- LaIr2Ga9 (P6/mmm): r2SCAN meta-GGA spin contribution to the total magnetic moment with SOC 0.25 μB per formula unit
- SrMg2P2O8 (R-3), lattice fixed to that of BaMg2P2O8: r2SCAN meta-GGA (remark: without LO-TO splitting) highest optical phonon frequency at Γ 1161 cm-1
- CdS (P42/mnm): DFT (PBEsol) minimum optical phonon frequency ω_min at the Γ point (imaginary modes negative) 18.43 cm-1, Tr(κ_L)/3 at 300 K 6.463 W m⁻¹ K⁻¹, lattice thermal conductivity perpendicular to the c axis at 300 K 5.787 W m⁻¹ K⁻¹, κ_L,c(300 K) 7.816 W m⁻¹ K⁻¹, average lattice thermal conductivity of the isotopically pure crystal at 300 K 6.632 W m⁻¹ K⁻¹; vs measured: CdS (P63mc): thermal conductivity 0.2 W/(cm K) (300 K); CdS (greenockite, P63mc): thermal conductivity 14 W/(m K) (in the basal plane); CdS (phase not stated): thermal conductivity 0.2 W/(cm K) (along c, 300 K, lattice part)
- wurtzite GaN (P63mc): vdW-DF3-opt2 E_form -0.59 eV atom⁻¹; vs measured: formation enthalpy -130 kJ/mol (a quantity whose measured values have been debated)
- NaSc4F12 (I4/mmm): r2SCAN meta-GGA V/N 15.0 A^3/atom
- Pd2SnSb (Pbcm): r2SCAN meta-GGA ħω_p 5.55 eV, root-mean-square Fermi velocity 8.12 ×10⁵ m/s, ρ_0λ product 13.9 ×10⁻¹⁶ Ω m², smallest intraband plasma frequency 5.34 eV, ħω_p (max) 5.72 eV, ρ_0λ along the best axis 13.0 ×10⁻¹⁶ Ω m²
- Ba3Ho2Cu2PtO10 (C2/m): r2SCAN meta-GGA shear modulus of elasticity 56.9 GPa, Young modulus 147 GPa, negative ratio of transverse to axial strain 0.29, crystallographic density D_x 7.92 g/cm³, bulk modulus 117 GPa, universal elastic anisotropy index 0.37
- alpha-quartz SiO2 (P3221), Ga on Si's site next to interstitial H: PBE0 E(+1/0) - E_VBM 0.60 eV, E(0/−2) - E_VBM 6.93 eV
- PtBe (Pm-3m): r2SCAN meta-GGA ħω_p (intraband, unscreened) 6.78 eV, energy of the lowest plasmon mode 23.00 eV, LSPR quality factor −ε′/ε″ (λ = 633 nm) 0.23, solar absorptance α_s (opaque) 38 %, daylight transmittance of a 10 nm film 31 %, absorptive part ε_2 of the interband dielectric function averaged from 800 to 2500 nm 21
- Sr(N3)2 (Fddd), temperature: 100: r2SCAN meta-GGA c-axis phonon thermal conductivity κ_ph at T = 100 K (Boltzmann transport equation, r²SCAN meta-GGA) 5.72 W m⁻¹ K⁻¹
- LaYSb (I4/mmm): r2SCAN+rVV10 imaginary part of the dielectric constant due to interband transitions at 3 eV 9.4, imaginary part of the dielectric constant due to interband transitions at 5 eV 10
- Sc2Fe3Ir (P63/mmc): r2SCAN meta-GGA reflection dip wavelength λ_dip 450 nm, reflectance at the dip 48 %
- Sc2CuZn (P4/mmm): r2SCAN meta-GGA ħω_p (intraband, unscreened) 4.67 eV, minimum unscreened ħω_p over polarizations 4.53 eV, energy of the lowest plasmon mode 13.13 eV, LSPR quality factor −ε′/ε″ (λ = 633 nm) 0.03, solar absorptance α_s (opaque) 46 %, daylight transmittance of a 10 nm film 40 %
- Li6BiSb (P4/mmm): ωB97X (remark: doubtful: it includes the strain energy of another functional's geometry) excess enthalpy over a mechanical mixture of Fm-3m Li3Sb and Fm-3m Li3Bi 1.372 meV per atom
- SrZn2P2 (P-3m1): r2SCAN+SOC (remark: The undoped crystal's own electrons and holes change the coefficient by 10 μV/K or more up to 10¹⁸ per cm³ at 900 K, and the second set's often at heavier doping and lower temperature too. Those values hang on the gap, and on giving electrons and holes the same relaxation time. r2SCAN usually makes a gap too narrow. HSE06 gives these bands a gap of 1.45 eV) undoped a-axis Seebeck coefficient at 600 K -259 μV K⁻¹, undoped a-axis Seebeck coefficient at 900 K -223 μV K⁻¹, intrinsic Seebeck coefficient along the c axis at 600 K 459 μV K⁻¹, intrinsic Seebeck coefficient along the c axis at 900 K 419 μV K⁻¹
- MgZn4Se4Te (Cm): DFT-LDA V/N 23.7 A^3/atom
- MoN (P63/mmc): r2SCAN meta-GGA E_form -0.50 eV atom⁻¹; vs measured: MoN (phase not stated): formation enthalpy -17 kcal/mol
- 3R-WSe2 (R3m), interstitial Se, in the growth that favours it most: r2SCAN+rVV10 with HSE06 band edges E_f(q = +2, E_F = E_VBM) 4.58 eV, E_f(q = +1, E_F = E_VBM) 4.05 eV, E_f(q = 0, E_F = E_VBM) 3.97 eV, E_f(q = -1, E_F = E_VBM) 6.02 eV, E_f(q = -2, E_F = E_VBM) 7.38 eV
- Y4SeS2 (R-3m): r2SCAN meta-GGA shear modulus of elasticity 41.8 GPa, Young modulus 106 GPa, negative ratio of transverse to axial strain 0.27, crystallographic density D_x 4.89 g/cm³, bulk modulus 76.7 GPa
- CoPdZn2 (P4/mmm): r2SCAN meta-GGA magnetic moment 0.38 μB/atom
- GaAl2N3 (Immm), -0.75% biaxial strain in the (010) plane: G0W0+BSE refractive index at 589 nm including excitonic effects 2.360; vs measured: GaAl2N3 (alloy, P63mc): refractive index 2.176 (film, in the basal plane, prism coupling at 632.8 nm)
- AgNbO3 (Cmcm), valence-band holes: r2SCAN+SOC (remark: The undoped crystal's own electrons and holes change the coefficient by 10 μV/K or more up to 10¹⁸ per cm³ at 900 K, and the second set's often at heavier doping and lower temperature too. Those values hang on the gap, and on giving electrons and holes the same relaxation time. r2SCAN usually makes a gap too narrow. HSE06 gives these bands a gap of 2.36 eV) S at carrier concentration 1e+18 cm⁻³ and T = 900 K 649 μV K⁻¹, S at carrier concentration 1e+19 cm⁻³ and T = 900 K 664 μV K⁻¹, S at carrier concentration 1e+20 cm⁻³ and T = 900 K 469 μV K⁻¹, S at carrier concentration 1e+21 cm⁻³ and T = 900 K 276 μV K⁻¹
- NiSiF6 (R-3), at 600 K: r2SCAN+U lattice thermal conductivity 4.4 W m⁻¹ K⁻¹, κ_L (isotopically pure) 4.5 W m⁻¹ K⁻¹, κ_ph with boundary scattering for 100 nm grains 3.7 W m⁻¹ K⁻¹, phonon thermal diffusivity 1.3 mm²/s, volumetric specific heat at constant volume 3.53 MJ/(m³ K), specific-heat-weighted anharmonic phonon linewidth in percent of frequency 3.8
- In3AlP3Sb (R3m), +1.12% [0001]/[11-20] shear strain: DFT (PBEsol) minimum optical phonon frequency ω_min at the Γ point (imaginary modes negative) 31.33 cm-1
- NiAs-type ScTe: PET-MAD-S 1.6 (machine-learned potential) minimum optical phonon frequency ω_min at the Γ point (imaginary modes negative) 118.7 cm-1
- CaCdPb (P-62m), valence-band holes: r2SCAN+SOC (remark: The undoped crystal's own electrons and holes change the coefficient by 10 μV/K or more up to 10²⁰ per cm³ at 300 K, up to 10²¹ at 600 K and up to 10²¹ at 900 K, and the second set's often at heavier doping and lower temperature too. Those values, of which some even have their sign reversed, hang on the overlap, and on giving electrons and holes the same relaxation time. r2SCAN can close a real gap. HSE06 gives these bands no gap) S at carrier concentration 1e+18 cm⁻³ and T = 900 K -59 μV K⁻¹, S at carrier concentration 1e+19 cm⁻³ and T = 900 K -59 μV K⁻¹, S at carrier concentration 1e+20 cm⁻³ and T = 900 K -60 μV K⁻¹, S at carrier concentration 1e+21 cm⁻³ and T = 900 K -27 μV K⁻¹
- C10H10N4O4S2 (P21/c): r2SCAN+rVV10 occupation n_2p per N atom 3.9, band center ε_2p − E_VBM of occupied N states -6.55 eV, occupation n_3p per S atom 3.8, band center ε_3p − E_VBM of occupied S states -4.25 eV
- C7H4AgNO5 (P21/c): r2SCAN+rVV10 shifted to the HSE06 gap refractive index at 589 nm in a direction 28° from the a axis 1.63, refractive index at 589 nm for light polarized along b 2.13, index of refraction at 589 nm for light polarized 52° from the c-axis 2.19
- fergusonite YNbO4 (C2/c), Er on Y's site, in the growth that favours it most: r2SCAN with HSE06 band edges E_f(q = 0, E_F = E_VBM) 0.10 eV
- rutile GeO2 (P42/mnm), missing Ge atom complexed with a H interstitial: r2SCAN meta-GGA (remark: the host may rearrange around v_Ge–H_i(0); v_Ge–H_i can rearrange into a lower defect) E(0/−2) - E_VBM 0.36 eV
- Pr5Si2O8(SeO3)3F (P-1), F-site S, under the most favorable growth conditions for the defect: r2SCAN with HSE06 band edges (remark: further charges may be stable) E_f(q = +3, E_F = E_VBM) -0.48 eV, E_f(q = +2, E_F = E_VBM) 1.08 eV, E_f(q = +1, E_F = E_VBM) 2.86 eV, E_f(q = 0, E_F = E_VBM) 5.60 eV, E_f(q = -1, E_F = E_VBM) 7.54 eV
- Pa7Tl (Fm-3m): r2SCAN meta-GGA ħω_p (intraband, unscreened) 4.33 eV, energy of the lowest plasmon mode 13.03 eV, LSPR quality factor −ε′/ε″ (λ = 633 nm) 0.45, solar absorptance α_s (opaque) 26 %, daylight transmittance of a 10 nm film 11 %, absorptive part ε_2 of the interband dielectric function averaged from 800 to 2500 nm 70